First-principles data

La5V2O12 (space group C2); HSE06 hybrid DFT; sizes of the largest moments within atomic spheres (V) 0.76 μB
Ti2NbCu2Zn2 (space group C2/m); r2SCAN meta-GGA; electrons per atom (filled shells, Zn 3d) 9.9; band centre from the Fermi level (filled shells, Zn 3d) -7.26 eV
LaHfIr2Al (space group I-4m2); r2SCAN meta-GGA; permittivity at 633 nm (ε1) 3.6; permittivity at 633 nm (ε2) 13
Al3Sc3Zn (space group Imm2); r2SCAN meta-GGA; bulk modulus 83 GPa
Co2NiPt (space group Amm2), -1.5% isotropic strain within the (100) plane; DFT (PBEsol) (remark: doubtful: the average over energy may be far from the value at the Fermi level itself, and can even change the other way); density of states within about 0.2 eV of the Fermi level 0.970 states/eV per atom; spin polarisation near the Fermi level -67.55 %
sodium hexachlorohafnate (space group R-3); r²SCAN+rVV10; distance to the next valence band 0.15 eV
HInSe (space group P-1); PET-MAD-S 1.6+D3(BJ) (machine-learned potential); volume 23.8 Å³ per atom
eulytine-type bismuth orthogermanate, germanium-on-bismuth antisite, under the most favorable growth conditions for the defect; r²SCAN with HSE06 band edges; formation energy with Fermi level in mid gap 1.71 eV
ordered Sn0.5Ge0.125Si0.375 (space group Pmm2); DFT (PBEsol); volume 27.2 Å³ per atom
WMoTe2Se2 (space group P-6m2), Se vacancy; HSE06 hybrid DFT (remark: further charges may be stable); transition level above valence band (0/-1) 0.81 eV; transition level below conduction band (0/-1) 0.25 eV
MoRuAl (space group I4mm); DFT (PBEsol); lowest optical phonon at the zone centre (negative if imaginary) 241.3 cm⁻¹; resistivity from phonons at 300 K (in the basal plane) 12.98 μΩ cm; resistivity from phonons at 300 K (along c) 21.06 μΩ cm; electron-phonon coupling constant λ 0.336; electrons' mean free path at 300 K 9.737 nm
LuO9Ta3 (space group P21/m), free carriers (electrons); r²SCAN+SOC; Seebeck coefficient at 900 K (doping 1e+18 per cm³) -746 μV/K; Seebeck coefficient at 900 K (doping 1e+19 per cm³) -548 μV/K; Seebeck coefficient at 900 K (doping 1e+20 per cm³) -350 μV/K; Seebeck coefficient at 900 K (doping 1e+21 per cm³) -162 μV/K
Ca5Se6Sr (space group C2/m); r²SCAN+SOC; valence split off energy 0.40 eV; valence spin splitting 0.00 meV; valence spin splitting coefficient α 0.00 eV Å; conduction spin splitting 0.00 meV; conduction spin splitting coefficient α 0.00 eV Å
Al17N3O21 (space group P1), oxygen-on-nitrogen antisite, lattice site 1a (0.86 0.09 0.84), growth environment most favourable for its incorporation; r²SCAN with HSE06 band edges (remark: further charges may be stable); formation energy with Fermi level at valence band top (charge +1) -3.92 eV; formation energy with Fermi level at valence band top (charge -1) 7.90 eV
RhPtZnAl (space group P4mm); r2SCAN meta-GGA (remark: elastically unstable); elastic constant (C11) 218 GPa; elastic constant (C12) 233 GPa; elastic constant (C13) 158 GPa; elastic constant (C33) 306 GPa; elastic constant (C44) 105 GPa; elastic constant (C66) 108 GPa
rock-salt CaTe (space group Fm-3m), electrons; HSE06+SOC; Seebeck coefficient at 900 K (doping 1e+18 per cm³) -621 μV/K; Seebeck coefficient at 900 K (doping 1e+19 per cm³) -424 μV/K; Seebeck coefficient at 900 K (doping 1e+20 per cm³) -232 μV/K; Seebeck coefficient at 900 K (doping 1e+21 per cm³) -81 μV/K
Au4MgPd7 (space group P-1); r2SCAN meta-GGA; formation energy -0.24 eV per atom
AgK5Sb2 (space group R-3m); r²SCAN+rVV10; calculated least direct gap 1.46 eV; calculated band gap with spin-orbit coupling 1.15 eV
Mg2Sc7 (space group P-31m); r2SCAN meta-GGA; states at the Fermi level 0.89 per eV per atom
Rb (space group I4/mmm); BEEF-vdW; volume 93.8 Å³ per atom [measured: Rb (Im-3m): volume 88.56 Å³/atom (90 K, diffraction)]
In7Te (space group Fm-3m); r2SCAN meta-GGA; mean Bader basin volume (In) 27.0 Å³; mean Bader basin volume (Te) 34.6 Å³
Ag5AuTe3 (space group C2/c); r2SCAN meta-GGA; states at the Fermi level per eV per atom of its element (Ag 4d) 0.007; states at the Fermi level per eV per atom of its element (Au 5d) 0.015; states at the Fermi level per eV per atom of its element (Te 5s) 0.006; states at the Fermi level per eV per atom of its element (Te 5p) 0.058
C40 tungsten silicide, uniaxial strain ε = +2% along [0001]; r2SCAN meta-GGA; mean transverse strain -0.530 %
BeSeO3·H2O (space group P212121), lithium in an interstitial position, under the most favorable growth conditions for the defect; r²SCAN with HSE06 band edges (remark: further charges may be stable); formation energy with Fermi level at valence band top (charge +1) -1.47 eV; formation energy with Fermi level at valence band top (charge 0) 2.24 eV
AlB2Cr2 MAB phase (041); r2SCAN meta-GGA; surface energy 2.28 J/m²
ZnCoMnF6 (space group P-31c); r²SCAN+U; mean electron effective mass 0.56 electron masses
ordered Hf0.8Zr0.2 (space group I4/m); HISS; calculated band gap 0.00 eV
BiSn3Se6 (space group P21/m); r²SCAN+rVV10; exfoliation energy 29.9 meV/Å²; exfoliation energy 92 meV/atom; layer states at Fermi level 0.24 per eV per atom; layer work function 4.56 eV; layer thickness between outermost nuclei 10.46 Å
Mn3SiC (space group Cmcm); r2SCAN meta-GGA; colour CIELAB (L*) 76; colour CIELAB (a*) -1; colour CIELAB (b*) 1; colour CIELAB (C*) 1
Mo2O11Se2Sr (space group P-1); r²SCAN+rVV10; electron mass (at 5° from b) 2.7 m_e; electron mass (at 18° from [101]) 22 m_e; electron mass (at 18° from [10−1]) 29 m_e
ordered WSe0.5S1.5 (space group P-6m2); r²SCAN+SOC (remark: The undoped crystal's own electrons and holes change the coefficient by 10 μV/K or more up to 10¹⁸ per cm³ at 900 K, and the second set's often at heavier doping and lower temperature too. Those values hang on the gap, and on giving electrons and holes the same relaxation time. r2SCAN usually makes a gap too narrow. HSE06 gives these bands a gap of 1.14 eV); undoped carriers of each sign (600 K) 1.8e+16 per cm³; undoped carriers of each sign (900 K) 6e+17 per cm³
C4Nb6TaW (space group P3m1), -1% isotropic strain within the (0001) plane; r2SCAN meta-GGA; strain normal to the (0001) plane 0.579 %